DFT results

According to DFT-r2SCAN, YbGaAl (P63/mmc) has a shear modulus of 52.9 GPa, a Young's modulus of 123 GPa, a Poisson's ratio of 0.17, a D_calc of 7.33 g/cc, a bulk modulus of elasticity of 55.7 GPa and a universal anisotropy index (5G_V/G_R + K_V/K_R − 6) of 1.2.

According to DFT-r2SCAN, Ca3Pd2P4 (C2/m) has a shear modulus of 46.0 GPa, a Young's modulus of 117 GPa, a Poisson's ratio of 0.27, a D_calc of 4.36 g/cc, a bulk modulus of elasticity of 79.8 GPa and a universal anisotropy index (5G_V/G_R + K_V/K_R − 6) of 0.57.

According to DFT-r2SCAN, Sm3MgMn4Si4 (P4mm) has a shear modulus of 49 GPa and a Young's modulus of 120 GPa.

At the DFT-r2SCAN level, La2BiCuS5 (Pnma) shows a shear modulus of 34.9 GPa, a Young's modulus of 90.5 GPa, a Poisson's ratio of 0.30, a D_calc of 5.73 g/cc, a bulk modulus of elasticity of 73.0 GPa and a universal anisotropy index (5G_V/G_R + K_V/K_R − 6) of 0.26.

Experiment gives Ba2GeS4 (Pnma) a density of 4.15 g/cm³ (orthorhombic). At the r2SCAN+rVV10 level, Ba2GeS4 (Pnma) shows a shear modulus of 14.3 GPa, a Young's modulus of 38.3 GPa, a Poisson's ratio of 0.33, a D_calc of 4.20 g/cc, a bulk modulus of elasticity of 36.8 GPa and a universal anisotropy index (5G_V/G_R + K_V/K_R − 6) of 2.1.

According to DFT-r2SCAN, Sc6Ni5Rh (Cmmm) has a shear modulus of 49.2 GPa, a Young's modulus of 130 GPa, a Poisson's ratio of 0.32, a D_calc of 5.84 g/cc, a bulk modulus of elasticity of 121 GPa and a universal anisotropy index (5G_V/G_R + K_V/K_R − 6) of 0.03.

According to r2SCAN+U, Ba3Fe2PtO9 (P63mc) has a shear modulus of 62.6 GPa, a Young's modulus of 161 GPa, a Poisson's ratio of 0.29, a D_calc of 7.23 g/cc, a bulk modulus of elasticity of 127 GPa and a universal anisotropy index (5G_V/G_R + K_V/K_R − 6) of 0.24.

According to DFT-r2SCAN, BaSrBiInO6 (P21) has a shear modulus of 63 GPa and a Young's modulus of 164 GPa.

According to DFT-r2SCAN, Sc4CuAgGa2 (R-3m) has a shear modulus of 47.9 GPa, a Young's modulus of 122 GPa, a Poisson's ratio of 0.27, a D_calc of 5.46 g/cc, a bulk modulus of elasticity of 90.3 GPa and a universal anisotropy index (5G_V/G_R + K_V/K_R − 6) of 0.54.

According to r2SCAN+U, LiMnO(AsO4) (P-1) has a shear modulus of 69.0 GPa, a Young's modulus of 169 GPa, a Poisson's ratio of 0.22, a D_calc of 4.35 g/cc, a bulk modulus of elasticity of 90.6 GPa and a universal anisotropy index (5G_V/G_R + K_V/K_R − 6) of 1.3.

At the DFT-r2SCAN level, Zr5Ge3 (P63/mcm) shows a shear modulus of 80 GPa and a Young's modulus of 199 GPa.

According to DFT-r2SCAN, KSc3O5 (Pnma) has a shear modulus of 54 GPa and a Young's modulus of 134 GPa.

At the DFT-r2SCAN level, Fe5B2P (I4/mcm) shows a shear modulus of 123 GPa, a Young's modulus of 308 GPa, a Poisson's ratio of 0.25, a D_calc of 7.11 g/cc, a bulk modulus of elasticity of 205 GPa and a universal anisotropy index (5G_V/G_R + K_V/K_R − 6) of 0.11.

At the r2SCAN+rVV10 level, Ba4HfAs4 (P42/nmc) shows a shear modulus of 17.1 GPa, a Young's modulus of 45.0 GPa, a Poisson's ratio of 0.31, a D_calc of 5.42 g/cc, a bulk modulus of elasticity of 40.4 GPa and a universal anisotropy index (5G_V/G_R + K_V/K_R − 6) of 0.48.

According to DFT-r2SCAN, Zr2Ga (I4/mcm) has a shear modulus of 58.2 GPa, a Young's modulus of 149 GPa, a Poisson's ratio of 0.28, a D_calc of 6.86 g/cc, a bulk modulus of elasticity of 112 GPa and a universal anisotropy index (5G_V/G_R + K_V/K_R − 6) of 0.54.

At the DFT-r2SCAN level, Ni3Ir (C2/m) shows a shear modulus of 120 GPa, a Young's modulus of 309 GPa, a Poisson's ratio of 0.29, a D_calc of 13.1 g/cc, a bulk modulus of elasticity of 245 GPa and a universal anisotropy index (5G_V/G_R + K_V/K_R − 6) of 0.66.

According to DFT-r2SCAN, L12 MnZn3 (Pm-3m) has a shear modulus of 60 GPa and a Young's modulus of 149 GPa.

At the DFT-r2SCAN level, Ag6AlSb (P4/mmm) shows a shear modulus of 26.8 GPa, a Young's modulus of 73.6 GPa, a Poisson's ratio of 0.37, a D_calc of 9.17 g/cc, a bulk modulus of elasticity of 95.8 GPa and a universal anisotropy index (5G_V/G_R + K_V/K_R − 6) of 0.50.

At the DFT-PBEsol level, Mg4RhCu6P6 (Im-3m) shows a shear modulus of 47 GPa and a Young's modulus of 125 GPa.

At the DFT-r2SCAN level, Mo2Pd3Pt4 (C2/m) shows a shear modulus of 110 GPa, a Young's modulus of 289 GPa, a Poisson's ratio of 0.32, a D_calc of 15.9 g/cc, a bulk modulus of elasticity of 260 GPa and a universal anisotropy index (5G_V/G_R + K_V/K_R − 6) of 0.62.

At the DFT-r2SCAN level, LaPtAuAl2 (P4/nmm) shows a shear modulus of 31.8 GPa, a Young's modulus of 87.2 GPa, a Poisson's ratio of 0.37, a D_calc of 9.62 g/cc, a bulk modulus of elasticity of 114 GPa and a universal anisotropy index (5G_V/G_R + K_V/K_R − 6) of 1.2.

At the DFT-r2SCAN level, NaY(PO4)F (C2/m) shows a shear modulus of 50.9 GPa, a Young's modulus of 133 GPa, a Poisson's ratio of 0.31, a D_calc of 3.90 g/cc, a bulk modulus of elasticity of 114 GPa and a universal anisotropy index (5G_V/G_R + K_V/K_R − 6) of 1.9.

According to DFT-r2SCAN, Ti4Mn4H (I4/mmm) has a shear modulus of 53 GPa and a Young's modulus of 120 GPa.

According to DFT-r2SCAN, ScAgGa2 (Pnma) has a shear modulus of 57.4 GPa, a Young's modulus of 144 GPa, a Poisson's ratio of 0.25, a D_calc of 6.94 g/cc, a bulk modulus of elasticity of 98.1 GPa and a universal anisotropy index (5G_V/G_R + K_V/K_R − 6) of 0.14.

In experiments on CsBa2Br5 (P21/c), the density is 4.48 g/cm³ (single crystal, Eu-doped). According to r2SCAN+rVV10, CsBa2Br5 (P21/c) has a shear modulus of 10.0 GPa, a Young's modulus of 25.6 GPa, a Poisson's ratio of 0.29, a D_calc of 4.56 g/cc, a bulk modulus of elasticity of 19.5 GPa and a universal anisotropy index (5G_V/G_R + K_V/K_R − 6) of 0.29.

According to DFT-r2SCAN, AgAl3 (R-3m) has a shear modulus of 38.4 GPa, a Young's modulus of 102 GPa, a Poisson's ratio of 0.33, a D_calc of 4.81 g/cc, a bulk modulus of elasticity of 97.1 GPa and a universal anisotropy index (5G_V/G_R + K_V/K_R − 6) of 0.43.

At the DFT-r2SCAN level, Mn4FeGe (Cmmm) shows a shear modulus of 59 GPa and a Young's modulus of 148 GPa.

At the r2SCAN+U level, Sr3Ca5Mn3Fe5O24 (P1) shows a shear modulus of 85.6 GPa, a Young's modulus of 220 GPa, a Poisson's ratio of 0.28, a D_calc of 4.92 g/cc, a bulk modulus of elasticity of 170 GPa and a universal anisotropy index (5G_V/G_R + K_V/K_R − 6) of 0.18.

At the DFT-r2SCAN level, TiAl3-type Pd3In (I4/mmm) shows a shear modulus of 48 GPa and a Young's modulus of 131 GPa.

At the r2SCAN+rVV10 level, PbScInBr6 (P312) shows a shear modulus of 4.4 GPa, a Young's modulus of 12.4 GPa, a Poisson's ratio of 0.39, a D_calc of 4.47 g/cc, a bulk modulus of elasticity of 17.3 GPa and a universal anisotropy index (5G_V/G_R + K_V/K_R − 6) of 3.8.

According to r2SCAN+U, Al4Cr2O9 (P-3c1) has a shear modulus of 153 GPa, a Young's modulus of 380 GPa, a Poisson's ratio of 0.25, a D_calc of 4.42 g/cc, a bulk modulus of elasticity of 249 GPa and a universal anisotropy index (5G_V/G_R + K_V/K_R − 6) of 0.02.

When HfO2 (P21/c) is measured, the shear modulus is 109.2 GPa (powder, sonic resonance at room temperature), the Young's modulus is 240 GPa (monoclinic, 298 K), the density is 10.108 g/cm³ (monoclinic, baddeleyite type, 298 K, X-ray density) and the bulk modulus is 195 GPa (X-ray diffraction under pressure). When HfO2 (phase not stated) is measured, the Poisson's ratio is 0.25 (bulk value). At the DFT-r2SCAN level, monoclinic HfO2 (P21/c) shows a shear modulus of 103 GPa, a Young's modulus of 265 GPa, a Poisson's ratio of 0.29, a D_calc of 10.1 g/cc, a bulk modulus of elasticity of 196 GPa and a universal anisotropy index (5G_V/G_R + K_V/K_R − 6) of 0.58.